Y12ScC7 (space group R-3) | DFT (r2SCAN) | shear modulus 49.8 GPa | Young's modulus 122 GPa | Poisson ratio 0.23 | density 4.58 g/cm³ | hydrostatic bulk modulus 74.0 GPa | universal anisotropy index 0.07
C8H10N14O4 (space group P-1) | r2SCAN+rVV10 | electrons per atom (filled shells, N 2p) 3.2 | band centre from the valence band top (filled shells, N 2p) -4.79 eV
Ba2TiGe2O8 (space group Cmm2) | r2SCAN+rVV10 | calculated band gap 4.45 eV
Sr3Al2F12 (space group Ia-3d) | a hybrid's calculation of manganese's light (HSE06 ΔSCF on r2SCAN+U's structure, scaled to measurement) | energy of Mn²⁺'s emission 2.31 eV
LaPt3Ge (space group I4mm) | DFT (r2SCAN) | unscreened plasma energy of free electrons 3.66 eV | least unscreened plasma energy over polarisations 3.30 eV | lowest plasmon 13.66 eV | sunlight absorbed by an opaque piece 43 % | daylight through a 10 nm film 23 % | width of hyperbolic range 0.00 eV
RbTlSnF6 (space group P-31c) | hybrid DFT (HSE06) | calculated band gap 5.18 eV
CrSnO2 (space group P63/mmc), (11-20) in-plane biaxial strain of -0.75% | PET-OMat-S (machine-learned potential) | lowest optical phonon at the zone centre (negative if imaginary) 33.95 cm⁻¹
Sr2ScGaO5 (space group Ima2), 600 K | DFT (r2SCAN) | cubic forces at classical thermal displacements percent of harmonic 24 | four phonon percent of heat carrying phonons scattering 17 | tunnelling percent of conductivity 39
Mn4Fe2GaGe (space group Amm2) | DFT (r2SCAN) | shear modulus 64 GPa | Young's modulus 160 GPa
ZrCuSiAs-type LaMnAsO (space group P4/nmm), (101) slab, top layer La, then MnO, from the bulk band edges | DFT (r2SCAN) | surface ionization energy 2.70 eV
BaSrTi2N4 (space group P4mm) | DFT (r2SCAN) | energy above hull 14 meV/atom | cohesive energy 5.60 eV/atom | density 5.12 g/cm³
NbRuCuSn (space group F-43m) | DFT (r2SCAN) | energy above hull 105 meV/atom | cohesive energy 5.12 eV/atom | density 9.88 g/cm³ | formation energy with spin-orbit coupling -0.145 eV/atom